Simulation summary

Formula & Symmetry & Case & Method & Remark & Result & measured \\
\hline
Cd$_{5}$ZrSc$_{4}$ & P4/mmm & - & HSE06 & - & electronic DOS in a window of about ±0.2 eV centered on the Fermi energy 0.600 states/eV per atom; G$_{Hill}$ 38.62 GPa; Hill Young's modulus E$_{H}$ 99.10 GPa; single-crystal elastic constant C11 97.98 GPa; single-crystal elastic constant C12 65.40 GPa; single-crystal elastic constant C13 65.57 GPa & - \\
In$_{3}$Hg$_{2}$CdSb$_{3}$O$_{3}$ & Cm & - & MACE-MPA-0 (machine-learned potential) & - & formation energy per atom -0.4 eV per atom & - \\
Sr2Cu2Ga3 & C2/m & - & r²SCAN & - & Sr 4d partial density of states at the Fermi level per eV per Sr atom 0.45; Cu 3d partial density of states at the Fermi level per eV per Cu atom 0.11; Ga 4s partial density of states at the Fermi level per eV per Ga atom 0.042; Ga 4p partial density of states at the Fermi level per eV per Ga atom 0.37 & - \\
IrSrBa$_{2}$O$_{6}$ & C2/m & at 300 K & r²SCAN & - & a-axis κ$_{ph}$ within one 100 nm crystallite 1.0 W/(m K); b-axis lattice thermal conductivity of a single 100 nm grain 0.95 W/(m K); c-axis lattice thermal conductivity of a single 100 nm grain 1.0 W/(m K) & - \\
AcMgTlH & P4/nmm & - & r²SCAN & - & average partial charge on actinium by Bader partitioning 1.70 e; average partial charge on magnesium by Bader partitioning 1.33 e; average partial charge on thallium by Bader partitioning -2.30 e; average partial charge on hydrogen by Bader partitioning -0.74 e & - \\
La$_{4}$Ba$_{2}$SO$_{7}$ & R3m & - & PBEsol & - & mean atomic volume 21 A^3/atom & - \\
NiFe & Fd$\bar{3}$m & - & r²SCAN & - & mean atomic volume 11 A^3/atom & NiFe (P4/mmm): volume = 11.49 Å³/atom (diffraction) \\
BaAs$_{2}$ & Pc & - & TASK & - & computed VBM–CBM gap 0.9 eV & - \\
CrVO4-type PVO$_{4}$ & - & spins up-down-up-down & LDA & - & computed VBM–CBM gap 0.0 eV & - \\
C$_{10}$H$_{18}$CuN$_{4}$O$_{14}$P$_{4}$ & P$\bar{1}$ & - & r²SCAN+rVV10 & - & n-type DOS effective mass 13 mₑ; effective DOS N$_{c}$ (T = 300 K) 1.2e+21 per cm³; separation between the lowest conduction band and the next one of the same spin 2.64 eV; energy separation to the opposite-spin conduction band minimum 2.66 eV; hole effective mass m$_{h}$* 13 mₑ; hole DOS mass m$_{dh}$ 5.7 mₑ & - \\
ZnBi$_{2}$O$_{4}$ & C2/m & - & r²SCAN+rVV10 & - & computed VBM–CBM gap 2.1 eV & - \\
SrGe$_{2}$P$_{2}$ & P4$_{2}$mc & Va$_{Ge}$ center, site 4e at 0.33 0.5 0.37 & r²SCAN with HSE06 band edges & further charges may be stable & zero-phonon transition energy for hole capture by the q = -4 defect 0.90 eV; reorganisation energy λ for hole capture by a centre of charge -4 0.23 eV; mean phonon energy of the q → q + 1 hole-capture transition with q = -4 23 meV; lower bound on the Huang–Rhys factor S for hole capture in charge state -4 10.2; classical hole capture barrier (q = -4) 0.48 eV; emission maximum assuming radiative hole capture by a center of charge -4 0.67 eV & - \\
cubic Laves phase Al$_{2}$Ca & - & - & r²SCAN & - & C$_{11}$ 123 GPa; C$_{12}$ 29.7 GPa; C$_{44}$ 44.6 GPa & C11 = 97 GPa \\
Sb$_{2}$NiCS$_{2}$ & Cm & - & PBEsol & - & cell length a 6.075 Å; lattice parameter b 3.488 Å; lattice constant c 10.22 Å; D$_{calc}$ 5.801 g/cc; average nearest-neighbor distance ⟨d$_{NN}$⟩ 2.278 Å; average distance d$_{avg}$ from Ni to the 4 nearest atoms 2.157 Å & - \\
WMg$_{3}$O$_{6}$ & R$\bar{3}$ & - & HSE06 & - & computed direct gap E$_{g}$^dir 4.91 eV; computed band gap with SOC 4.74 eV; computed E$_{g}$^dir (with SOC) 4.86 eV & - \\
In$_{6}$Zr & Fm$\bar{3}$m & - & PBEsol & - & lowest optical phonon frequency at Γ (imaginary shown as negative) 16.20 1/cm & - \\
CaZn2Sn2 & C2/m & - & r²SCAN & - & reflectance at a wavelength of 450 nm 62 %; reflectance at a wavelength of 550 nm 58 %; reflectance at a wavelength of 633 nm 62 %; reflectance at a wavelength of 650 nm 62 % & - \\
Y$_{2}$MnN$_{3}$ & #71 & - & r²SCAN & - & b-axis hole effective mass 0.76 mₑ; a-axis hole mass m$_{h}$,a 0.83 mₑ; hole mass parallel to the c-axis 0.88 mₑ & - \\
Mo4AlGeC2 & P-6m2 & -2.4% biaxial strain in the (10-10) plane & r²SCAN & - & mean atomic volume 13 A^3/atom & - \\
Dy$_{3}$CuGeS$_{7}$ & #173 & - & r²SCAN & - & average QTAIM atomic volume of Dy 15.6 Å3; average QTAIM atomic volume of Cu 12.8 Å3; average QTAIM atomic volume of Ge 11.7 Å3; average QTAIM atomic volume of S 24.6 Å3 & - \\
In$_{3}$Ta$_{4}$Ti$_{2}$C$_{3}$ & C2/c & - & r²SCAN & - & occupation n_5p per In atom 2.3; normalized first moment of the occupied In 5p projected density of states about E$_{F}$ -3.59 eV; occupation n_2p per C atom 3.3; normalized first moment of the occupied C 2p projected density of states about E$_{F}$ -4.84 eV & - \\
CaZnP2O7 & P21/c & - & r²SCAN & - & average partial charge on calcium by Bader partitioning 1.70 e; average partial charge on zinc by Bader partitioning 1.43 e; average partial charge on phosphorus by Bader partitioning 3.88 e; average partial charge on oxygen by Bader partitioning -1.55 e & - \\
Lu$_{2}$PoO$_{2}$ & I4/mmm & - & r²SCAN & - & n-type DOS effective mass 2.8 mₑ; effective DOS N$_{c}$ (T = 300 K) 1.2e+20 per cm³; CB1–CB2 separation 1.67 eV; hole effective mass m$_{h}$* 0.34 mₑ; hole DOS mass m$_{dh}$ 2.6 mₑ; hole effective density of states (Nv) at 300 K 1.1e+20 per cm³ & - \\
Li$_{2}$CsAs & Pmmn & - & HSE06 & - & computed VBM–CBM gap 1.4 eV & - \\